First-principles data

YZnInS3 (Cmcm) / r2SCAN / energy above hull: 96 meV/atom / cohesive energy: 4.16 eV/atom / density: 4.12 g/cm³
L12 scandium trialuminide / PBE0 / energy of formation: -0.5 eV/atom; vs experimental value: formation enthalpy -174 kJ/mol (L12 ordered cubic, 300 K)
Li4Sr3Si2N6 (C2/m), (11-1) surface, ending in Li over LiSrN / r2SCAN / empty surface states below conduction bottom: 1.33 eV / tensile surface stress averaged over directions: 0.7 N/m
AuSiTe (C2/m, #12) / r2SCAN+rVV10 / absorption of a small sphere in water (400 to 700 nm): 11 μm²/μm³ / absorption of a small sphere in water (700 to 1350 nm): 2.7 μm²/μm³
C15 CaIr2 (Fd-3m) / MACE-MPA-0 (machine-learned potential) (remark: without LO-TO splitting) / top optical phonon: 206 cm-1
K$_{4}$Tl$_{3}$Cl$_{8}$ (C2/m, #12) / r2SCAN+rVV10 / mean Bader basin volume (K): 20.4 Å³ / mean Bader basin volume (Tl): 29.8 Å³ / mean Bader basin volume (Cl): 35.4 Å³
Mo$_{2}$S$_{3}$Te (Pm, #6) / r2SCAN+D3(BJ) / energy of formation: -0.9 eV/atom
CdIn$_{2}$GeO$_{6}$ (R3, #146) / MACE-MPA-0 (machine-learned potential) / shear modulus (Hill average): 55.76 GPa / Young's modulus (Hill average): 148.2 GPa / elastic constant C11: 255.5 GPa / elastic constant C12: 133.8 GPa / elastic constant C13: 87.28 GPa / elastic constant C33: 197.2 GPa
amorphous Ni50B25W17Ta8 / r2SCAN (remark: a learned potential made the glass) / density: 11.9 g/cm³
Sr2PdO3 (Immm) / r2SCAN + SOC (remark: The undoped crystal's own electrons and holes change the coefficient by 10 μV/K or more up to 10¹⁹ per cm³ at 600 K and up to 10²⁰ at 900 K, and the second set's often at heavier doping and lower temperature too. Those values, of which some even have their sign reversed, hang on the gap, and on giving electrons and holes the same relaxation time. r2SCAN usually makes a gap too narrow. HSE06 gives these bands a gap of 2.03 eV) / undoped Seebeck coefficient (c, 300 K): -944 μV/K / undoped Seebeck coefficient (c, 600 K): -467 μV/K / undoped Seebeck coefficient (c, 900 K): -242 μV/K
In$_{5}$AlAs$_{3}$Bi$_{3}$ (P3m1, #156), -3% strain along [11$\bar{2}$0], no Poisson relaxation / PBEsol / lowest optical phonon at the zone centre (negative if imaginary): 16.01 cm⁻¹
Fe$_{2}$Pd$_{9}$Cu (P4/mmm, #123) / LDA / density of states within about 0.4 eV of the Fermi level: 1.033 states/eV per atom / spin polarisation near the Fermi level: -30.95 % / largest spin moment on one atom: 3.104 μB